Calculated properties

RbSnPS4 (space group P21/m) by r²SCAN+rVV10 → gap slope with pressure -152 meV/GPa, calculated gap slope with log volume 2.89 eV, calculated least direct gap slope with log volume 2.98 eV, hydrostatic bulk modulus 19.0 GPa
CuAuF5 (space group C2/c) by r²SCAN+rVV10 → gap slope with pressure -80.5 meV/GPa, calculated gap slope with log volume 2.11 eV, calculated least direct gap slope with log volume 1.67 eV, log moment slope with log volume 0.02, hydrostatic bulk modulus 26.2 GPa
Ag2Mo3O10 (space group C2/m) by r2SCAN meta-GGA → gap slope with pressure -34.5 meV/GPa, calculated gap slope with log volume 1.83 eV, calculated least direct gap slope with log volume 1.61 eV, hydrostatic bulk modulus 53.1 GPa
K2Sn(BO3)2 (space group R-3m) by r2SCAN meta-GGA → gap slope with pressure 42.4 meV/GPa, calculated gap slope with log volume -2.83 eV, calculated least direct gap slope with log volume -2.83 eV, hydrostatic bulk modulus 66.7 GPa
CaCr(PO4)2 (space group P-3) by r²SCAN+U → gap slope with pressure 24.4 meV/GPa, calculated gap slope with log volume -1.65 eV, calculated least direct gap slope with log volume -1.73 eV, log moment slope with log volume 0.38, hydrostatic bulk modulus 67.7 GPa
alpha-BiBr (space group C2/m) by r²SCAN+rVV10 → gap slope with pressure -155 meV/GPa, calculated gap slope with log volume 2.68 eV, calculated least direct gap slope with log volume 2.68 eV, hydrostatic bulk modulus 17.3 GPa
C14H32N2O8P2 (space group P-1) by r²SCAN+rVV10 → gap slope with pressure -95.5 meV/GPa, calculated gap slope with log volume 1.09 eV, calculated least direct gap slope with log volume 1.10 eV, hydrostatic bulk modulus 11.4 GPa
Mg2Al3CrS8 (space group R-3m) by r2SCAN meta-GGA → gap slope with pressure 17.5 meV/GPa, calculated gap slope with log volume -1.54 eV, calculated least direct gap slope with log volume -1.32 eV, log moment slope with log volume 0.30, hydrostatic bulk modulus 87.6 GPa
CrSBr (space group Pmmn) by r²SCAN+rVV10 → gap slope with pressure -66.8 meV/GPa, calculated gap slope with log volume 1.52 eV, calculated least direct gap slope with log volume 1.30 eV, log moment slope with log volume 0.11, hydrostatic bulk modulus 22.8 GPa; vs expt.: bulk modulus = 17.15 GPa (powder)
Si (space group I-43m) by r2SCAN meta-GGA → gap slope with pressure -10.1 meV/GPa, calculated gap slope with log volume 0.87 eV, calculated least direct gap slope with log volume 0.51 eV, hydrostatic bulk modulus 86.6 GPa; vs expt.: Si (Fd-3m): pressure slope of the gap = -14.1 meV/GPa (indirect), bulk modulus = 98 GPa (isothermal)
BaCaMo2O8 (space group I-4m2) by r2SCAN meta-GGA → gap slope with pressure -15.2 meV/GPa, calculated gap slope with log volume 0.94 eV, calculated least direct gap slope with log volume 0.05 eV, hydrostatic bulk modulus 62.1 GPa
2H-MoSe2 (space group P63/mmc) by r²SCAN+rVV10 → gap slope with pressure -89.9 meV/GPa, calculated gap slope with log volume 3.48 eV, calculated least direct gap slope with log volume -0.68 eV, hydrostatic bulk modulus 38.7 GPa; vs expt.: bulk modulus = 45.7 GPa
LaYO2Te (space group I4mm) by r2SCAN meta-GGA → gap slope with pressure 26.5 meV/GPa, calculated gap slope with log volume -2.05 eV, hydrostatic bulk modulus 77.3 GPa
Gd3BiO7 (space group Cmcm) by r2SCAN meta-GGA → gap slope with pressure 20.9 meV/GPa, calculated gap slope with log volume -3.19 eV, calculated least direct gap slope with log volume -3.24 eV, log moment slope with log volume 0.02, hydrostatic bulk modulus 153 GPa
Rb2SrCr2O8 (space group R-3m) by r2SCAN meta-GGA → gap slope with pressure 0.1 meV/GPa, calculated gap slope with log volume 0.00 eV, calculated least direct gap slope with log volume -0.17 eV, hydrostatic bulk modulus 42.6 GPa
C8H9NO3 (space group P-1) by r²SCAN+rVV10 → gap slope with pressure -18.9 meV/GPa, calculated gap slope with log volume 0.26 eV, calculated least direct gap slope with log volume 0.08 eV, hydrostatic bulk modulus 13.7 GPa